Computed values

| formula | symmetry | system | expt. | theory | remark | volume [Å³/atom] |
|---|---|---|---|---|---|---|
| orthorhombic ScInSe3 | Cmc2_1, no. 36 | - | - | r2SCAN+rVV10 | - | 26.6 |
| stannite-type Cu2ZnSiTe4 | - | +2.4% (100) biaxial strain | - | r²SCAN | - | 27.1 |
| rhombohedral BaZnAl2 | R-3m, no. 166 | - | - | r²SCAN | - | 26.2 |
| tetragonal Li2TlAlSe4 | I-4, no. 82 | - | - | vdW-DF-C09 | - | 25.2 |
| orthorhombic ordered Mg0.4Zn0.6O | Imm2, no. 44 | -1.5% (001) biaxial strain | - | GGA-PBEsol | - | 11.8 |
| Ga1.75Co0.25O3 | C2/m | random alloy | - | r²SCAN | - | 10.4 |
| hexagonal LaGa2 | P6/mmm, no. 191 | uniaxial strain ∥ [1-100]: +2% | unstrained LaGa2 (P6/mmm): volume = 23.71 Å³/atom (diffraction) | HSE | - | 24.3 |
| MgCd2ZnO4 | Pm | - | - | PBE0-1/3 | - | 13.8 |
| orthorhombic Zr3Ge4 | Cmcm, no. 63 | +1% (100) biaxial strain | - | r²SCAN | - | 19.0 |
| tetragonal TiTa5Ir2 | P-4m2, no. 115 | - | - | r²SCAN | - | 16.7 |
| trigonal MgGa2SnO6 | P-3m1, no. 164 | - | - | LDA | doubtful: it relaxed to a cell whose proportions differ from the given one's by over 8% | 11.2 |
| orthorhombic WInO4 | Cmmm, no. 65 | +1% (001) biaxial strain | - | TPSS | - | 12.5 |
| monoclinic TiNb4Al | P2_1/m, no. 11 | - | - | r²SCAN | - | 17.5 |
| chalcopyrite AgInSe2 | I-42d | - | volume = 27.00 Å³/atom (diffraction) | SevenNet-l3i5 (machine-learned potential) | - | 29.0 |
| trigonal Ti3NbN4 | P3m1, no. 156 | - | - | r²SCAN | - | 9.8 |
| trigonal TiWS2Se2 | P-3m1, no. 164 | - | - | r2SCAN+rVV10 | - | 19.7 |
| rhombohedral MgAuF6 | R-3, no. 148 | - | - | r²SCAN | - | 12.7 |
| IrCuBe2 | Fm-3m | - | - | r²SCAN | - | 10.2 |
| tetragonal YGeTe | P4/nmm, no. 129 | - | - | r²SCAN | - | 25.5 |
| monoclinic Ba2Cu3VS6 | C2/c, no. 15 | - | - | r2SCAN+rVV10 | - | 21.4 |
| cubic K2NiBr6 | Fm-3m, no. 225 | - | - | r2SCAN+U+rVV10 | - | 27.8 |
| tetragonal HfRhPtAl | I-4m2, no. 119 | - | - | GGA-PBEsol | - | 15.5 |
| orthorhombic ZrIrPtCu | Pmmm, no. 47 | - | - | r²SCAN | - | 15.3 |
| Ba2PtNiS6 | Fm-3m | - | - | TM | - | 20.9 |
| orthorhombic Zr3AlN | Cmcm, no. 63 | uniaxial strain ∥ [010]: +3% | - | HSE | - | 17.6 |
| HMnOI | Pmc21 | - | - | GGA-PBEsol | - | 15.9 |
| monoclinic SnGeSi2O8 | P2/m, no. 10 | - | - | r²SCAN | - | 9.2 |
| hexagonal ErInO3 | - | - | - | r²SCAN | - | 13.7 |
| MoSi2-type Au2Al | I4/mmm | - | - | PET-OMat-S (machine-learned potential) | - | 16.7 |
| WRuB4 | P-6m2 | - | - | PET-MAD-S 1.6 (machine-learned potential) | - | 9.2 |
| monoclinic Sr2CaPtO6 | P2_1/c, no. 14 | - | - | r²SCAN | - | 13.8 |
| Au2Zn2Al | Pmmn | - | - | r²SCAN | - | 17.3 |